NaBrF2 (P63/mmc), at 4 GPa
functional: r2SCAN meta-GGA
remark: without LO-TO splitting
highest-frequency Γ mode without LO–TO splitting: 550 cm-1

Mg-Co-Sn compound MgCoSn (P4/nmm)
functional: HSE06 hybrid DFT
remark: doubtful; without LO-TO splitting
highest-frequency Γ mode without LO–TO splitting: 241 cm-1

trirutile Ta2VO6
functional: r2SCAN meta-GGA
remark: without LO-TO splitting
highest-frequency Γ mode without LO–TO splitting: 831 cm-1

yttrium silver sulfide (YAgS2) (P-3m1)
functional: DFT (PBEsol)
remark: without LO-TO splitting
highest-frequency Γ mode without LO–TO splitting: 278 cm-1

sodium lithium strontium bromide (NaLiSrBr4) (Cm), P = 3 GPa
functional: r2SCAN meta-GGA
remark: without LO-TO splitting
highest-frequency Γ mode without LO–TO splitting: 271 cm-1

cesium cadmium iodide (Cs3CdI5) (Pnma)
functional: r²SCAN+rVV10
remark: without LO-TO splitting
highest-frequency Γ mode without LO–TO splitting: 166 cm-1

iron germanide (Fe13Ge3) (Pm-3m)
functional: r2SCAN meta-GGA
remark: without LO-TO splitting
highest-frequency Γ mode without LO–TO splitting: 302 cm-1

KIF2 (P63/mmc), -3% biaxial strain in the (10-10) plane
functional: WC
remark: without LO-TO splitting
highest-frequency Γ mode without LO–TO splitting: 478 cm-1

β-V2O5, [100] axis strained by +2.4%, remaining dimensions unchanged
functional: HSE06+D3(BJ)
remark: without LO-TO splitting
highest-frequency Γ mode without LO–TO splitting: 1157 cm-1
observed: unstrained V2O5 (P21/m): highest zone-centre phonon = 1017 cm⁻¹ (powder, Raman spectroscopy)

SrCuSb (P-6m2)
functional: MACE-MPA-0 (machine-learned potential)
remark: without LO-TO splitting
highest-frequency Γ mode without LO–TO splitting: 165 cm-1

cesium lithium zinc selenide (CsLiZnSe2) (I-4m2)
functional: WC
remark: without LO-TO splitting
highest-frequency Γ mode without LO–TO splitting: 377 cm-1

V-Ru-Ir compound VRuIr6 (P4/mmm)
functional: MACE-MPA-0 (machine-learned potential)
remark: without LO-TO splitting
highest-frequency Γ mode without LO–TO splitting: 197 cm-1

barium nickel phosphide (BaNi2P2) (I4/mmm), +3.6% (001) biaxial strain
functional: HSE06 hybrid DFT
remark: without LO-TO splitting
highest-frequency Γ mode without LO–TO splitting: 316 cm-1

V-Rh compound V8Rh (I4/mmm)
functional: PET-OMat-S (machine-learned potential)
remark: without LO-TO splitting
highest-frequency Γ mode without LO–TO splitting: 314 cm-1

silver zinc tin telluride (Ag2ZnSnTe4) (I-4), +0.75% (001) biaxial strain
functional: PET-OMat-S (machine-learned potential)
remark: without LO-TO splitting
highest-frequency Γ mode without LO–TO splitting: 167 cm-1

Ca2Ti2SnSiO10 (C2), +2.25% biaxial strain in the (010) plane, other dimensions held
functional: DFT (PBEsol)
remark: without LO-TO splitting
highest-frequency Γ mode without LO–TO splitting: 884 cm-1

silver tin bromide (Ag2SnBr6) (R-3), P = 4 GPa
functional: HSE06+D3
remark: without LO-TO splitting
highest-frequency Γ mode without LO–TO splitting: 225 cm-1

Li2MnP2O7 (P21/c)
functional: r²SCAN+U
remark: without LO-TO splitting
highest-frequency Γ mode without LO–TO splitting: 1204 cm-1

Zr2GeC MAX phase
functional: PET-MAD-S 1.6 (machine-learned potential)
remark: without LO-TO splitting
highest-frequency Γ mode without LO–TO splitting: 570 cm-1

tantalum niobium tungsten carbide (Ta2NbWC2) (P3m1)
functional: MACE-MPA-0 (machine-learned potential)
remark: without LO-TO splitting
highest-frequency Γ mode without LO–TO splitting: 564 cm-1

sodium uranium fluoride (Na2UF6) (P-3)
functional: r²SCAN+U
remark: without LO-TO splitting
highest-frequency Γ mode without LO–TO splitting: 498 cm-1

Zn-Al compound Zn3Al (C2/m), +1% (010) biaxial strain
functional: r2SCAN meta-GGA
remark: without LO-TO splitting
highest-frequency Γ mode without LO–TO splitting: 276 cm-1

tantalum phosphide (TaP) (I41md)
functional: SG4
remark: without LO-TO splitting
highest-frequency Γ mode without LO–TO splitting: 410 cm-1
observed: highest zone-centre phonon = 411 cm⁻¹ (single crystal, Raman at room temperature)

lutetium zirconium nitride (LuZr3N4) (Pm-3m)
functional: r2SCAN meta-GGA
remark: without LO-TO splitting
highest-frequency Γ mode without LO–TO splitting: 525 cm-1